{"formula": "CaMnSi (calcium manganese silicide)", "sg": "P4/nmm, no. 129", "xc": "r2SCAN+rVV10", "largest site-resolved magnetic moment [Bohr magnetons]": 3.73, "μ_0M_s [T]": 0.00, "lowest energy among non-FM spin configurations, referenced to FM [meV per magnetic atom]": -299.3, "lab value": "ordered moment = 3.3 μB (for Mn, roughly, by neutron diffraction)"}
{"formula": "intermetallic RaPd₂Cd₂", "sg": "I4/mmm, no. 139", "xc": "r²SCAN", "volume [Å3/atom]": 24.7}